First-principles data

K2Na3AuO4 [C2/m, no. 12] | r2SCAN | energy separation between the two highest valence bands 0.10 eV
Mg2ZrIn [P4/mmm] | r2SCAN | zz component of the Mg electric-field-gradient tensor in its principal axis system 1.53 ×10²¹ V/m² | electric field gradient asymmetry η at the magnesium nucleus 0.52 | magnitude of the Mg quadrupole coupling constant 7.35 MHz | highest Mg NQR frequency 2.10 MHz | zz component of the Zr electric-field-gradient tensor in its principal axis system 1.27 ×10²¹ V/m² | electric field gradient asymmetry η at the zirconium nucleus 0.00
ScPt–CdS(000-1) interface | r2SCAN with HSE06 band edges (remark: this method failed its lab check) | Schottky barrier height for electrons 0.56 eV | Schottky barrier height for holes 1.61 eV
BaCu2In3 [P6/mmm, no. 191] | r2SCAN | ρλ along the worst axis 15.8 ×10⁻¹⁶ Ω m²
sodalite-type Ca4Al6O12Te, neutral v(Al), Al-rich | r2SCAN | defect formation energy without geometry optimisation 14.57 eV | total moment difference (final − initial) 1 μB
kagome FeSn | r2SCAN | largest atom-resolved magnetic moment 2.60 μB | saturation magnetic polarisation Js 0.76 T | absolute spin polarisation at the Fermi level 8 % | min(E_non-FM) − EFM 13 meV per magnetic atom [measured: ordered moment 1.85 μB (hexagonal kagome (CoSn type), for Fe, 100 K)]
CaSn3Se4 [Cmmm] | HSE06 | calculated energy gap 0.0 eV
P4/nmm ZrSiSe(001) on Pmc21 ScAlN2(010) [wurtzite (10-10)] | r2SCAN+rVV10 (remark: this method failed a lab check: work of separation) | ideal work of separation 0.77 J/m^2
Ge(SO3)2 [P2_1/c, no. 14], electron transport | HSE06+SOC | Seebeck coefficient at 600 K and a carrier concentration of 1e+18 cm⁻³ -522 μV K⁻¹ | Seebeck coefficient at 600 K and a carrier concentration of 1e+19 cm⁻³ -325 μV K⁻¹ | Seebeck coefficient at 600 K and a carrier concentration of 1e+20 cm⁻³ -145 μV K⁻¹
β-CaAlF5, hole carriers | r2SCAN+SOC (remark: The holes are so heavy that they may hop rather than move in bands, which the calculation assumes) | (S²σ/τ)_max at T = 300 K 7.7 ×10¹⁰ W/(m K² s) | (S²σ/τ)_max at T = 600 K 7.1 ×10¹⁰ W/(m K² s) | (S²σ/τ)_max at T = 900 K 5.7 ×10¹⁰ W/(m K² s)
KF(100) on top of RbSmSe2(0001), fit 2 | r2SCAN+rVV10 | ideal work of separation 0.199 J/m^2 | shortest interatomic distance across the interface 2.69 angstrom | interfacial dipole 0.752 eV
Ca5Au2Ga [I4/mcm] | r2SCAN | zz component of the Ga electric-field-gradient tensor in its principal axis system 1.48 ×10²¹ V/m² | electric field gradient asymmetry η at the gallium nucleus 0.00 | magnitude of the Ga quadrupole coupling constant 6.10 MHz | highest Ga NQR frequency 3.05 MHz
SrHfTe3 [C2/m, no. 12], at 300 K | r2SCAN+rVV10 | frequency at which the normalised accumulated lattice thermal conductivity reaches 50% 28 cm-1 | frequency at which the normalised accumulated lattice thermal conductivity reaches 90% 85 cm-1
Sr2Bi [I4/mmm, no. 139] | r2SCAN+rVV10 (remark: without LO-TO splitting) | maximum zone-center phonon frequency (no LO-TO splitting) 138 cm-1
MgGeSb2 [I-42d] | r2SCAN+rVV10 | calculated energy gap 0.8 eV
Ba2Nb5O9 [P4/mmm, no. 123] | derived from the RPA on formation and cohesion (on r2SCAN's orbitals) | formation energy per oxygen atom in the random phase approximation -4.91 eV